Laboratory data

[measured] CeO2 (fluorite, Fm-3m, 12 atoms per cell, calcined powder before redox cycling, XRD): conventional cell volume = 158.5 Å³
[measured] Ag5Pb2O6 (hexagonal layered, Kagome silver layers, P-31m, 13 atoms per cell, powder, diffraction): conventional cell volume = 195.4 Å³
[measured] TlTe (I4/mcm, Z = 16): conventional cell volume = 1038 Å³
[measured] BeBr2 (Ibam, Z = 4, diffraction): conventional cell volume = 321.2 Å³
[measured] MnS (wurtzite, P63mc, Z = 2, 298 K): conventional cell volume = 88.7 Å³
[measured] Mg2Si (Fm-3m, 12 atoms per cell, 300 K): conventional cell volume = 254.8 Å³
[measured] MgAu (Pm-3m, Z = 1, diffraction): conventional cell volume = 34.61 Å³
[measured] SNF (P-421c, 24 atoms per cell, structure refinement): conventional cell volume = 363.3 Å³
[measured] Pr3Si6N11 (P4bm, Z = 2, diffraction): conventional cell volume = 493.9 Å³
[measured] LaTaO4 (Cmc21, 24 atoms per cell, diffraction): conventional cell volume = 329.3 Å³
[measured] C12H16AgBF4N4O2 (P-4, Z = 1, 293 K, diffraction): conventional cell volume = 459.3 Å³
[measured] K2Ni2(SO4)3 (cubic langbeinite, P213, Z = 4, single crystal, 100 K, single-crystal x-ray diffraction): conventional cell volume = 946.6 Å³